Computed values

Within r2SCAN meta-GGA, Cu4MnTe4 (I-42m) is found to have an E_above_hull of 19 meV per atom, a cohesive energy per atom of 3.28 eV per atom, a total DOS at the Fermi energy of 0.47 per eV per atom, a γ_bare of 9.99 mJ/(mol K²), a mass per unit volume of 6.47 g/cm3 and a formation energy per atom including spin-orbit coupling of -0.178 eV per atom.

Within r2SCAN meta-GGA, cobalt diselenide (CoSe2) (C2/m) is found to have an E_above_hull of 20 meV per atom, a cohesive energy per atom of 3.58 eV per atom, a total DOS at the Fermi energy of 0.26 per eV per atom, a γ_bare of 1.83 mJ/(mol K²) and a mass per unit volume of 6.98 g/cm3. Measurements on CoSe2 (Pa-3) find a density of 7.1618 g/cm³ (300 K). Measurements on CoSe2 (phase not stated) find a Sommerfeld coefficient of 11.01 mJ/(mol K²) (polycrystal).

Mo8Fe (I4/mmm) was studied in r2SCAN meta-GGA, where its E_above_hull equals 71 meV per atom, its cohesive energy per atom equals 5.45 eV per atom, its total DOS at the Fermi energy equals 0.51 per eV per atom, its γ_bare equals 10.80 mJ/(mol K²) and its mass per unit volume equals 9.93 g/cm3.

Within r2SCAN meta-GGA, Nb2Fe3Co (P63/mmc) is found to have an E_above_hull of 52 meV per atom, a cohesive energy per atom of 5.31 eV per atom, a total DOS at the Fermi energy of 1.12 per eV per atom, a γ_bare of 15.84 mJ/(mol K²) and a mass per unit volume of 8.40 g/cm3.

U2RhC2 (I4/mmm) was studied in r2SCAN meta-GGA, where its E_above_hull equals 0.0 meV per atom, its cohesive energy per atom equals 6.75 eV per atom, its total DOS at the Fermi energy equals 0.71 per eV per atom, its γ_bare equals 8.40 mJ/(mol K²), its mass per unit volume equals 13.17 g/cm3 and its formation energy per atom including spin-orbit coupling equals -0.496 eV per atom. Experimentally, U2RhC2 (I4/mmm) has a Sommerfeld coefficient of 160 mJ/(mol K²) (in the antiferromagnetic state, by specific heat, on a polycrystal).

Within r2SCAN meta-GGA, Rh3Pt2B2 (C2/m) is found to have an E_above_hull of 98 meV per atom, a cohesive energy per atom of 5.95 eV per atom, a total DOS at the Fermi energy of 0.85 per eV per atom, a γ_bare of 14.07 mJ/(mol K²), a mass per unit volume of 13.91 g/cm3 and a formation energy per atom including spin-orbit coupling of -0.211 eV per atom.

Mg3Ag4Zn (I4/mmm) was studied in r2SCAN meta-GGA, where its E_above_hull equals 6 meV per atom, its cohesive energy per atom equals 2.43 eV per atom, its total DOS at the Fermi energy equals 0.28 per eV per atom, its γ_bare equals 5.28 mJ/(mol K²) and its mass per unit volume equals 6.84 g/cm3.

Mg2GaSn2 (Cmc21) was studied in r2SCAN meta-GGA, where its E_above_hull equals 167 meV per atom, its cohesive energy per atom equals 2.55 eV per atom, its total DOS at the Fermi energy equals 0.33 per eV per atom, its γ_bare equals 3.90 mJ/(mol K²), its mass per unit volume equals 5.15 g/cm3 and its formation energy per atom including spin-orbit coupling equals 0.004 eV per atom.

CsCuAm2S4 (Cmcm) was studied in r²SCAN+rVV10, where its E_above_hull equals 0.0 meV per atom, its cohesive energy per atom equals 4.49 eV per atom, its total DOS at the Fermi energy equals 0.61 per eV per atom, its γ_bare equals 11.44 mJ/(mol K²), its mass per unit volume equals 6.78 g/cm3 and its formation energy per atom including spin-orbit coupling equals -1.704 eV per atom.

ScTiAs (I4/mmm) was studied in r2SCAN meta-GGA, where its E_above_hull equals 11 meV per atom, its cohesive energy per atom equals 4.97 eV per atom, its total DOS at the Fermi energy equals 0.55 per eV per atom, its γ_bare equals 3.90 mJ/(mol K²) and its mass per unit volume equals 5.19 g/cm3.

Sc2Ru5B4 (Pbam) was studied in r2SCAN meta-GGA, where its E_above_hull equals 0.0 meV per atom, its cohesive energy per atom equals 6.53 eV per atom, its total DOS at the Fermi energy equals 0.25 per eV per atom, its γ_bare equals 6.4 mJ/(mol K²) and its mass per unit volume equals 8.36 g/cm3.

Ti5ZnSb3 (P63/mcm) was studied in r2SCAN meta-GGA, where its E_above_hull equals 0.0 meV per atom, its cohesive energy per atom equals 4.19 eV per atom, its total DOS at the Fermi energy equals 0.46 per eV per atom, its γ_bare equals 9.72 mJ/(mol K²), its mass per unit volume equals 6.99 g/cm3 and its formation energy per atom including spin-orbit coupling equals -0.577 eV per atom.

Rb2Ni2PuS4 (C2/m) was studied in r2SCAN meta-GGA, where its E_above_hull equals 36 meV per atom, its cohesive energy per atom equals 4.15 eV per atom, its total DOS at the Fermi energy equals 0.39 per eV per atom, its γ_bare equals 8.19 mJ/(mol K²), its mass per unit volume equals 5.21 g/cm3 and its formation energy per atom including spin-orbit coupling equals -1.276 eV per atom.

TiMnSi2 (Pbam) was studied in r2SCAN meta-GGA, where its E_above_hull equals 0.0 meV per atom, its cohesive energy per atom equals 4.89 eV per atom, its total DOS at the Fermi energy equals 0.31 per eV per atom, its γ_bare equals 2.92 mJ/(mol K²) and its mass per unit volume equals 5.01 g/cm3.

Within r2SCAN meta-GGA, Hf6Zr2Mn (P-62m) is found to have an E_above_hull of 79 meV per atom, a cohesive energy per atom of 5.83 eV per atom, a total DOS at the Fermi energy of 0.78 per eV per atom, a γ_bare of 16.47 mJ/(mol K²), a mass per unit volume of 11.1 g/cm3 and a formation energy per atom including spin-orbit coupling of 0.034 eV per atom.

Within r2SCAN meta-GGA, Ba2Rh2In (C2/c) is found to have an E_above_hull of 0.0 meV per atom, a cohesive energy per atom of 3.89 eV per atom, a total DOS at the Fermi energy of 0.49 per eV per atom, a γ_bare of 5.80 mJ/(mol K²) and a mass per unit volume of 7.34 g/cm3.

Within r2SCAN meta-GGA, AuSnAs2 (C2/m) is found to have an E_above_hull of 11 meV per atom, a cohesive energy per atom of 3.17 eV per atom, a total DOS at the Fermi energy of 0.28 per eV per atom, a γ_bare of 2.68 mJ/(mol K²), a mass per unit volume of 8.57 g/cm3 and a formation energy per atom including spin-orbit coupling of -0.068 eV per atom.

Hf2In4Ga (P4/mbm) was studied in r2SCAN meta-GGA, where its E_above_hull equals 13 meV per atom, its cohesive energy per atom equals 3.88 eV per atom, its total DOS at the Fermi energy equals 0.39 per eV per atom, its γ_bare equals 6.44 mJ/(mol K²), its mass per unit volume equals 9.46 g/cm3 and its formation energy per atom including spin-orbit coupling equals -0.291 eV per atom.

Within r2SCAN meta-GGA, BaCd (Pm-3m) is found to have an E_above_hull of 0.0 meV per atom, a cohesive energy per atom of 1.90 eV per atom, a total DOS at the Fermi energy of 0.71 per eV per atom, a γ_bare of 3.34 mJ/(mol K²) and a mass per unit volume of 5.45 g/cm3.

Y2MnCoGe2C (Cm) was studied in r2SCAN meta-GGA, where its E_above_hull equals 8 meV per atom, its cohesive energy per atom equals 5.14 eV per atom, its total DOS at the Fermi energy equals 0.43 per eV per atom, its γ_bare equals 7.14 mJ/(mol K²) and its mass per unit volume equals 6.43 g/cm3.

HfZrCu4Al2 (P-6m2) was studied in r2SCAN meta-GGA, where its E_above_hull equals 10 meV per atom, its cohesive energy per atom equals 4.73 eV per atom, its total DOS at the Fermi energy equals 0.33 per eV per atom, its γ_bare equals 6.24 mJ/(mol K²), its mass per unit volume equals 7.94 g/cm3 and its formation energy per atom including spin-orbit coupling equals -0.378 eV per atom.

Mg14ZnBi (Amm2) was studied in r2SCAN meta-GGA, where its E_above_hull equals 64 meV per atom, its cohesive energy per atom equals 1.73 eV per atom, its total DOS at the Fermi energy equals 0.37 per eV per atom, its γ_bare equals 14.1 mJ/(mol K²), its mass per unit volume equals 2.84 g/cm3 and its formation energy per atom including spin-orbit coupling equals 0.003 eV per atom.

Ca6Pd2Al (Immm) was studied in r2SCAN meta-GGA, where its E_above_hull equals 31 meV per atom, its cohesive energy per atom equals 3.12 eV per atom, its total DOS at the Fermi energy equals 0.56 per eV per atom, its γ_bare equals 11.88 mJ/(mol K²) and its mass per unit volume equals 3.05 g/cm3.

Hf2PdSb (P21/m) was studied in r2SCAN meta-GGA, where its E_above_hull equals 80 meV per atom, its cohesive energy per atom equals 5.43 eV per atom, its total DOS at the Fermi energy equals 0.55 per eV per atom, its γ_bare equals 5.20 mJ/(mol K²), its mass per unit volume equals 11.75 g/cm3 and its formation energy per atom including spin-orbit coupling equals -0.592 eV per atom.

Dy6Co2Al (Immm) was studied in r2SCAN meta-GGA, where its E_above_hull equals 6 meV per atom, its total DOS at the Fermi energy equals 0.62 per eV per atom, its γ_bare equals 13.23 mJ/(mol K²), its mass per unit volume equals 8.55 g/cm3 and its net magnetisation without the 4f contribution equals 0.00 μB per formula unit.

Within r2SCAN meta-GGA, Zr6PtSi2 (P-62m) is found to have an E_above_hull of 78 meV per atom, a cohesive energy per atom of 6.21 eV per atom, a total DOS at the Fermi energy of 0.86 per eV per atom, a γ_bare of 18.27 mJ/(mol K²), a mass per unit volume of 7.35 g/cm3 and a formation energy per atom including spin-orbit coupling of -0.752 eV per atom.

LaCuGa (P-6m2) was studied in r2SCAN meta-GGA, where its E_above_hull equals 20 meV per atom, its cohesive energy per atom equals 4.04 eV per atom, its total DOS at the Fermi energy equals 0.52 per eV per atom, its γ_bare equals 3.66 mJ/(mol K²) and its mass per unit volume equals 6.82 g/cm3.

Within r2SCAN meta-GGA, Ca2PdSn6 (Amm2) is found to have an E_above_hull of 50 meV per atom, a cohesive energy per atom of 3.53 eV per atom, a total DOS at the Fermi energy of 0.38 per eV per atom, a γ_bare of 8.10 mJ/(mol K²), a mass per unit volume of 6.14 g/cm3 and a formation energy per atom including spin-orbit coupling of -0.438 eV per atom.

Sr3ScHf2O9 (P-3m1) was studied in r2SCAN meta-GGA, where its E_above_hull equals 84 meV per atom, its cohesive energy per atom equals 6.59 eV per atom, its total DOS at the Fermi energy equals 0.32 per eV per atom, its γ_bare equals 11.4 mJ/(mol K²), its mass per unit volume equals 6.42 g/cm3 and its formation energy per atom including spin-orbit coupling equals -3.410 eV per atom.

La6Os2PtBr3 (C2/m) was studied in r²SCAN+rVV10, where its E_above_hull equals 0.0 meV per atom, its cohesive energy per atom equals 5.58 eV per atom, its total DOS at the Fermi energy equals 0.38 per eV per atom, its γ_bare equals 10.8 mJ/(mol K²), its mass per unit volume equals 7.74 g/cm3 and its formation energy per atom including spin-orbit coupling equals -1.132 eV per atom.

Within r2SCAN meta-GGA, HfPd7P2 (I4/mmm) is found to have an E_above_hull of 16 meV per atom, a cohesive energy per atom of 4.85 eV per atom, a total DOS at the Fermi energy of 0.36 per eV per atom, a γ_bare of 8.5 mJ/(mol K²), a mass per unit volume of 10.58 g/cm3 and a formation energy per atom including spin-orbit coupling of -0.661 eV per atom.

Y2CoIn (P4/mmm) was studied in r2SCAN meta-GGA, where its E_above_hull equals 25 meV per atom, its cohesive energy per atom equals 4.24 eV per atom, its total DOS at the Fermi energy equals 0.45 per eV per atom, its γ_bare equals 4.24 mJ/(mol K²) and its mass per unit volume equals 6.29 g/cm3.